Simulation summary

- LaCrO3 (R-3c): r²SCAN+U maximum local magnetic moment 2.36 Bohr magnetons, net magnetization 0.00 T, ferromagnetic stabilization energy relative to the lowest competing magnetic order -68 meV per magnetic atom [experiment: LaCrO3 (perovskite, Pnma): ordered moment 2.8 μB (for Cr)]
- Fe3Li2O5 (P1): r²SCAN+U maximum local magnetic moment 3.99 Bohr magnetons, ferromagnetic stabilization energy relative to the lowest competing magnetic order -22 meV per magnetic atom
- AuLiF2 (R-3m): HSE06 computed electronic band gap 2.17 eV
- SrSi (Cmcm): r2SCAN (remark: doubtful) Fermi velocity averaged over the Fermi surface 3.677 10⁵ m/s
- V2HfO6 (C222), ferromagnetic order: rSCAN computed electronic band gap 0.00 eV
- RbCu2TaSe4 (Ama2): r2SCAN magnetization M 0.00 Bohr magnetons per atom
- LiAcHfO4 (P4/nmm): r2SCAN mean atomic volume 14.2 A^3/atom
- ScNaF4 (I4/mcm): r2SCAN E_f -3.82 eV/atom
- 2H-TaS2, nanosheet, 2 ML: PBE+D3(BJ) energy of cleavage 0.54 J/m2
- NiAs-type SnCu (P63/mmc): PET-OMAD-S (machine-learned potential) mean atomic volume 18.2 A^3/atom [experiment: volume 19.33 Å³/atom (diffraction)]
- RaLiBr3 (R-3c): r²SCAN+rVV10 E_f -2.18 eV/atom
- Pt4NiKSi3 (Cmcm): r2SCAN mean atomic volume 16.8 A^3/atom
- AuMn2NaP2 (I4mm): r²SCAN+rVV10 conduction-band effective mass 0.80 m0
- Pb2Rh (I4/mcm): PBE mean atomic volume 22.9 A^3/atom [experiment: volume 21.64 Å³/atom (diffraction)]
- TaZrN2 (P-6m2): PBEsol average DOS within approximately ±0.2 eV of the Fermi level 0.361 states/eV per atom, Fermi velocity averaged over the Fermi surface 4.617 10⁵ m/s, Hill shear modulus 174.3 GPa, aggregate Young's modulus Y (VRH) 440.2 GPa, elastic tensor component C11 563.2 GPa, elastic tensor component C12 187.5 GPa
- Al2ScN3 (I-4m2), uniaxial [110] strain of -1.5%: PBEsol mean atomic volume 11.6 A^3/atom